Calculated properties

YVO4 (space group I41/amd), temperature: 300 by Boltzmann equation in PET-MAD, on a structure that the potential relaxed and DFT didn't → orientationally averaged κ_ph at T = 300 K from the BTE with MLIP force constants 9.20 W/(m·K), lattice thermal conductivity along the most conductive direction at 300 K from the Boltzmann transport equation with a machine-learned potential 12.95 W/(m·K), lowest directional lattice thermal conductivity at 300 K from the Boltzmann transport equation with a machine-learning interatomic potential 7.32 W/(m·K), anisotropy factor κ_lat(max)/κ_lat(min) at T = 300 K from the BTE with MLIP force constants 1.77, mean phonon thermal conductivity κ_ph at 300 K for isotopically pure material (Boltzmann transport, machine-learned force field) 9.22 W/(m·K), average fractional linewidth Γ/ω at T = 300 K from the phonon BTE with an ML potential 1.81 %; vs experiment: thermal conductivity 12.1 W/(m K) (along c, 295 K, quasi-one-dimensional flash method)